Simulation summary

calcium vanadium oxide (Ca₃V₂O₈) (R3̄m, #166) | r2SCAN+U | ΔH_f: -2.97 eV/atom [experimental value: Ca3V2O8 (R3c): formation enthalpy = -3782.5 kJ/mol (298 K)]
Ba-Pt-Sn compound BaPtSn₃ (Pm3̄m, #221) | DFT (r2SCAN) | ΔH_f: -0.22 eV/atom
EuNiAl4Si2 (P4/mmm) | DFT (r2SCAN) | ΔH_f: -0.48 eV/atom
praseodymium gallium oxide (Pr₃Ga₅O₁₂) (Pm, #6) | DFT (r2SCAN) | ΔH_f: -2.63 eV/atom
rubidium fluoride (RbF₃) (Pa3̄, #205), no spin | DFT (r2SCAN) | ΔH_f: -1.55 eV/atom
cesium nickel aluminum oxide (Cs₄Ni₃AlO₈) (P4̄, #81) | DFT (r2SCAN) | ΔH_f: -1.58 eV/atom
potassium dysprosium sulfide (KDyS₂) (R3̄m, #166) | vdW-DF3-opt2 | ΔH_f: -2.01 eV/atom
Li-Al-Sn compound Li₂AlSn₄ (P4/mbm, #127) | DFT (r2SCAN) | ΔH_f: -0.11 eV/atom
Lu2Pt (Pnma) | r2SCAN+rVV10 | ΔH_f: -1.04 eV/atom
SrIrSi3 (I4mm) | DFT-PBE | ΔH_f: -0.61 eV/atom
lithium aluminum fluoride (LiAlF₄) (F4̄3m, #216) | DFT-PBE | ΔH_f: -3.31 eV/atom
ReTc3 (P63/mmc) | DFT (r2SCAN) | ΔH_f: 0.00 eV/atom
BaCdSbP (I4/mmm, #139) | r2SCAN+rVV10 | ΔH_f: -0.78 eV/atom
cubic V₃Si | DFT-PBEsol | ΔH_f: -0.52 eV/atom [experimental value: formation enthalpy = -150.62 kJ/mol (298 K)]
Ti-Ta-Cu compound TiTaCu₂ (Fm3̄m, #225) | PET-MAD-S 1.6 (machine-learned potential) | ΔH_f: 0.14 eV/atom
Th2Ga3 (Cmcm) | DFT-PBE | ΔH_f: -0.59 eV/atom
WNF3 (Imm2) | r2SCAN+U+rVV10 | ΔH_f: -1.88 eV/atom
HfTiO4 (I-4m2) | DFT (r2SCAN) | ΔH_f: -3.52 eV/atom [experimental value: HfTiO4 (orthorhombic alpha-PbO2 type, disordered, Pbcn): formation enthalpy = -2034 kJ/mol (powder, 298 K, oxide-melt solution calorimetry with tabulated oxide enthalpies)]
ruthenium iridium silicide (RuIrSi₂) (P4/mmm, #123) | DFT-PBEsol | ΔH_f: -0.52 eV/atom
TiZr2N3 (I4/mmm) | DFT (LDA) | ΔH_f: -2.13 eV/atom
Al3NSb2 (I-4m2) | DFT-PBEsol | ΔH_f: -0.11 eV/atom
Hf-Rh compound HfRh₃ (Pm3̄m, #221) | DFT (r2SCAN) | ΔH_f: -0.78 eV/atom
lithium ytterbium arsenide (LiYbAs) (Pnma, #62) | DFT (r2SCAN) | ΔH_f: -1.20 eV/atom
CsTaN2 (I-42d) | DFT (r2SCAN) | ΔH_f: -1.13 eV/atom
Ta-W-Cu compound Ta₂WCu (P4/mmm, #123) | MACE-MPA-0 (machine-learned potential) | ΔH_f: 0.02 eV/atom
sodium zirconium cadmium carbide (NaZr₂Cd₂C) (P3̄m1, #164) | DFT (r2SCAN) | ΔH_f: -0.42 eV/atom
Fe-Co-Ir compound Fe₄Co₃Ir (Im3̄m, #229) | DFT (r2SCAN) | ΔH_f: -0.20 eV/atom
1T-HfTe₂ | r2SCAN+rVV10 | ΔH_f: -0.98 eV/atom
sodium nitride (NaN₃) (Cmce, #64) | r2SCAN+rVV10 | ΔH_f: -0.10 eV/atom [experimental value: NaN3 (R-3m): formation enthalpy = 21.71 kJ/mol (298 K)]
TaSeS2 (P21/m) | vdW-DF3-opt2 | ΔH_f: -0.82 eV/atom
Ge₂(BO₃)I (P321, #150) | r2SCAN+rVV10 | ΔH_f: -1.47 eV/atom
potassium lithium bromide (KLi₂Br₃) (P4̄m2, #115) | r2SCAN+rVV10 | ΔH_f: -1.79 eV/atom